Simulation summary

| Crystal | Symmetry | System | Method | Result | experiment |
|---|---|---|---|---|---|
| BiBrCdO2 | P21/m | - | r2SCAN+rVV10 | ΔE_hull 0.0 meV atom⁻¹; cohesive energy per atom 3.52 eV/atom; ρ_calc 7.30 g cm⁻³; formation energy per atom including spin-orbit coupling -1.229 eV/atom | - |
| SrLaMo2O8 | I-4 | - | r2SCAN+U | bulk modulus K 94 GPa | - |
| AsHgSbSr2 | Cmc21 | +1% biaxial strain in the (001) plane, other dimensions held | DFT-HSE06 | average nearest-neighbor distance ⟨dNN⟩ 2.953 Å; shortest center-to-vertex distance in the Hg coordination polyhedron 2.777 Å; d_max from Hg to its first coordination shell 3.025 Å | - |
| AsLaO4 | I41/a | - | DFT-r2SCAN | ΔEf -2.60 eV/atom | AsLaO4 (P21/c): formation enthalpy -1556.9 kJ/mol (298 K) |
| CuO2Rb5S | P4/mmm | - | r2SCAN+rVV10 | ρ_calc 3.44 g cm⁻³; decomposition energy ΔEd (compound minus competing phases) 11 meV atom⁻¹; cohesive energy per atom 3.08 eV/atom | - |
| C2WZr | R-3m | - | DFT-r2SCAN | magnetization M 0.00 Bohr magnetons per atom | - |
| Co2Ni3O6 | C2/m | - | r2SCAN+U | computed VBM–CBM gap 2.18 eV | - |
| AlB2-type TiB2 | P6/mmm | - | DFT-HSE06 | density of electronic states g(E) within roughly 0.4 eV on either side of the Fermi level 0.110 states/eV per atom | - |
| (110) C2F6 surface | C2/m | - | r2SCAN+D4 | surface energy σ 0.06 J/m2 | - |
| CoSbO2I | P21/m | - | DFT-HSE06 | largest absolute integrated magnetization in any Co atomic sphere 2.55 μB | - |
| RuCu2Al2 | P3m1 | - | DFT-r2SCAN | computed VBM–CBM gap 0.00 eV | - |
| Pa-3 CuS2(100) on P4/nmm BaHBr(001) | - | - | r2SCAN+rVV10 | minimum atom–atom distance between film and substrate 3.22 Å; interface dipole potential -0.18 eV | - |
| AgBiS2 | R-3m | Bi-site vacancy | r2SCAN with HSE06 band edges | (+/3−) level relative to the valence band maximum 0.24 eV; (+/3−) level's depth below the conduction band minimum 0.87 eV | - |
| A15 Nb3Pb | - | - | DFT-PBEsol | ΔEf 0.07 eV/atom | formation enthalpy -41.6 kJ/mol (high-temperature direct synthesis calorimetry) |
| F7ThTl3 | Cm | - | DFT-HSE06 | computed minimum direct band gap 5.40 eV; bandgap calculated with spin–orbit coupling (SOC) 5.02 eV; computed Eg^dir (with SOC) 5.23 eV | - |
| As2LaPd2Sr | P-3m1 | Ba-on-Sr substitution, 1 in 4 | SevenNet-l3i5 (machine-learned potential) | substitution energy E_sub 0.09 eV | - |
| AgZn2Zr3 | P4/mmm | -0.8% biaxial strain in the (001) plane | DFT-r2SCAN | density of electronic states g(E) within roughly 0.2 eV on either side of the Fermi level 0.576 states/eV per atom; E_strained − E_unstrained 0.515 meV atom⁻¹; average in-plane stress (σxx + σyy)/2 (tensile > 0) -0.566 GPa | - |
| MgNa2SSe3Sn | Cm | on the lattice of MgAg2SnSSe3 | DFT-PBEsol | computed VBM–CBM gap 1.38 eV | - |
| MoO6U | P21/c | - | DFT-r2SCAN | C46 -1.0 GPa | - |
| I-42d ZnGeP2 (100) grown on F-43m ZnS (100), fit 2 | - | - | r2SCAN+rVV10 with HSE06 band edges | valence band step from ZnS to ZnGeP2 1.56 eV; conduction band step from ZnS to ZnGeP2 0.0221 eV | - |
| AgBaInSe3 | P21/m | - | r2SCAN+rVV10 | effective mass of electrons 0.19 m₀ | - |
| MoBr2Cl3 | P-1 | - | r2SCAN+U+rVV10 | electron effective mass at 9° from [1−11] 1.3 m₀; electron effective mass at 14° from [1−1−1] 2.8 m₀; electron effective mass at 29° from the normal to the ac plane 13 m₀ | - |
| CuGePS | R3m | - | HISS | C33 184.1 GPa; C44 46.27 GPa; polycrystalline Poisson's ratio ν (Hill average) 0.262; isotropic aggregate VP 5.979 km s⁻¹; transverse acoustic velocity vT in polycrystalline form 3.395 km s⁻¹; Debye temperature (elastic) 423.8 K | - |
| AgMg8Pd2 | C2/m | - | DFT-r2SCAN | lightness (L*) 88; a* (CIELAB colour) -4; CIELAB b* -1; metric chroma C*ab 4 | - |